compound; symmetry; case; functional; remark; result; measured
CaCdZnSe3 (calcium cadmium zinc selenide); Imm2, orthorhombic; -; PET-OMAD-S (machine-learned potential); -; volume 28 Å³/atom; -
La2MgSnO6; P21/c; electrons; r²SCAN+SOC; -; "Seebeck coefficient at 300 K (doping 1e+18 per cm³) -442 μV/K; Seebeck coefficient at 300 K (doping 1e+19 per cm³) -249 μV/K; Seebeck coefficient at 300 K (doping 1e+20 per cm³) -90 μV/K"; -
Hf2TaWSi2 (hafnium tantalum tungsten silicide); Pmn2_1, orthorhombic; (2,2) superlattice; r2SCAN; -; mean distance from Ta to its 6 nearest neighbours 2.651 Å; -
lanthanum indate (LaInO3); P2_1/m, monoclinic; -; r2SCAN; -; "electrons per atom (filled shells, La 5d) 1.1; band centre from the valence band top (filled shells, La 5d) -1.96 eV; electrons per atom (filled shells, La 4f) 0.2; band centre from the valence band top (filled shells, La 4f) -1.08 eV; electrons per atom (filled shells, In 5s) 0.6; band centre from the valence band top (filled shells, In 5s) -4.43 eV"; -
C4H7O2N; P2_1, monoclinic; -; r²SCAN+rVV10; -; "electrons per atom (filled shells, N 2p) 3.5; band centre from the valence band top (filled shells, N 2p) -6.07 eV"; -
niobium pentoxide (Nb2O5); P1, triclinic; molybdenum at the niobium position, 1a (0.71, 0.47, 0.0); HSE06; further charges may be stable; "transition level above valence band (+1/0) 2.73 eV; transition level below conduction band (+1/0) 0.32 eV"; -
BeCdO2 (beryllium cadmium oxide); I-42d, tetragonal; +1% strain applied along the [100] axis; r2SCAN; -; calculated smallest direct gap 1.980 eV; -
K3ScCl6; P21/c; -; r²SCAN+rVV10 shifted to the HSE06 gap; -; "refractive index at long wavelengths 1.67; electronic permittivity 2.78; refractive index at 589 nm 1.69; birefringence at long wavelengths 0.010; birefringence at 589 nm 0.011; Abbe number 39"; -
Ba-Sc-In compound Ba3ScIn4; P4/mmm, tetragonal; -; r2SCAN; -; "interband ε2 (0.5 eV) 59; interband ε2 (0.75 eV) 34; interband ε2 (1 eV) 26; interband ε2 (1.25 eV) 20; interband ε2 (1.5 eV) 21; interband ε2 (2 eV) 12"; -
GaAl2N3 (gallium aluminum nitride); Cc, monoclinic; aluminum vacancy, 4a (0, 0.25, 0.5); r²SCAN with HSE06 band edges; -; "zero phonon line (electron capture at charge -2) 1.18 eV; relaxation energy (electron capture at charge -2) 0.63 eV; mean phonon energy (electron capture at charge -2) 75 meV; lower bound on the Huang Rhys factor (electron capture at charge -2) 8.3; classical barrier to nonradiative capture (electron capture at charge -2) 0.12 eV; emission peak if radiative (electron capture at charge -2) 0.55 eV"; -
Ca-Mg-Pd compound Ca3MgPd8; P1, triclinic; neutral calcium vacancy (next to 4 Ca and 12 Pd), 36-atom host supercell, chemical potentials taken from the elemental phases; MS0; doubtful: it includes the strain energy of another functional's geometry; formation energy 2.4 eV; -
KCeAgSe3 (potassium cerium silver selenide); P2_1/m, monoclinic; -; r²SCAN+rVV10; -; "band centre from the valence band top (filled shells, Ce 4f) -1.21 eV; electrons per atom (filled shells, Se 4p) 4.6; band centre from the valence band top (filled shells, Se 4p) -2.12 eV"; -
KSc3Cr2O8(OH)6; R-3m, rhombohedral; -; r2SCAN; -; formation energy -2.2 eV/atom; -
Cu-Ni-In compound Cu2NiIn; Pmmn, orthorhombic; -; r2SCAN; -; volume 13 Å³/atom; -
Y6Si2BiSe3; C2/m; -; r²SCAN+rVV10; -; "reflectance (450 nm) 34 %; reflectance (550 nm) 33 %; reflectance (633 nm) 37 %; reflectance (650 nm) 38 %"; -
ZnInGaSe2S2; P1; -; r2SCAN; without LO-TO splitting; highest zone-center phonon 338 cm-1; -
Mg-Cu-In compound MgCuIn2; Cmcm, orthorhombic; -; r2SCAN; -; "plasma frequency 6.30 eV; rms Fermi velocity 11.1 ×10⁵ m/s; resistivity times mean free path 14.5 ×10⁻¹⁶ Ω m²; lowest plasma frequency 5.29 eV; highest plasma frequency 6.76 eV; resistivity times mean free path along best axis 12.5 ×10⁻¹⁶ Ω m²"; -
ScIn2AlN4 (scandium indium aluminum nitride); Amm2, orthorhombic; -; PBEsol; -; "shear modulus (Hill average) 57.87 GPa; Young's modulus (Hill average) 153.8 GPa; Poisson's ratio (Hill average) 0.329; longitudinal speed of sound in a polycrystal 6.499 km/s; transverse speed of sound in a polycrystal 3.279 km/s"; -
rhombohedral Pt3Te4(0001) on cubic LuRh2(111); -; -; r²SCAN+rVV10; -; "work of separation 2.24 J/m²; shortest distance across 2.49 Å; contact potential 0.91 eV"; -
CoGaGe2; Cmcm; -; r2SCAN; -; "wavelength (dip in reflectance) 510 nm; reflectance (dip in reflectance) 54 %"; -
AmGeF7; P2_1, monoclinic; -; r2SCAN; -; site moments (Am) 5.38 μB; -
La-Zn-Ga compound LaZnGa3; I4mm, tetragonal; -; r2SCAN; -; "electrons per atom (filled shells, La 5d) 2.2; band centre from the Fermi level (filled shells, La 5d) -2.67 eV; electrons per atom (filled shells, La 4f) 0.2; band centre from the Fermi level (filled shells, La 4f) -1.55 eV; electrons per atom (filled shells, Zn 3d) 9.9; band centre from the Fermi level (filled shells, Zn 3d) -7.91 eV"; -
RbTiBr3 (rubidium titanium bromide); P6_3/mmc, hexagonal; (11-20) biaxial strain, ε = -0.8%; PBEsol; -; strain normal to the (11-20) plane 0.638 %; -
Pb2PtO4 (lead platinum oxide); Pbam, orthorhombic; -; r2SCAN; -; bulk modulus 52 GPa; -
Au2InGaSe4 (gold indium gallium selenide); I-4, tetragonal; -; PBEsol+U; -; volume 26 Å³/atom; -
zinc blende ZnS; F-43m, cubic; start: r²SCAN; G0W0 from r²SCAN; -; "least direct gap by G0W0 from r2SCAN 3.73 eV; excess of the least direct gap over the band gap by G0W0 from r2SCAN 0.00 eV"; band gap 3.6 eV (sphalerite, at Γ)
Rh6Sn5B2; P-62m; -; r2SCAN; -; volume 16 Å³/atom; volume 15.92 Å³/atom (diffraction)
yttrium gallium garnet (Y3Ga5O12); Ia-3d, cubic; -; PBE+D3; -; static dielectric constant 14; static permittivity 11.56 (ceramic, microwave frequency)
Sc-Ru-Pd-Zn compound ScRuPdZn; Pmmm, orthorhombic; -; r2SCAN; -; resistivity times mean free path along worst axis 20.9 ×10⁻¹⁶ Ω m²; -
CuPt-ordered GaAlAs2; -; carbon at the arsenic position, Wyckoff 3a (0, 0, 0.12), at the chemical potential limit that most favors the defect; r²SCAN with HSE06 band edges; -; "formation energy with Fermi level at valence band top (charge 0) 1.91 eV; formation energy with Fermi level at valence band top (charge -1) 1.95 eV"; -
Ba-Au-Zn-Bi compound Ba2Au3Zn4Bi; P-4m2, tetragonal; -; r2SCAN; -; "permittivity at 633 nm (ε1) -4.0; permittivity at 633 nm (ε2) 18"; -
Ba2AuInO4 (barium gold indium oxide); P4/mmm, tetragonal; n-type conduction; HSE06+SOC; -; "highest power factor over relaxation time (300 K) 12 ×10¹⁰ W/(m K² s); highest power factor over relaxation time (600 K) 30 ×10¹⁰ W/(m K² s); highest power factor over relaxation time (900 K) 49 ×10¹⁰ W/(m K² s)"; -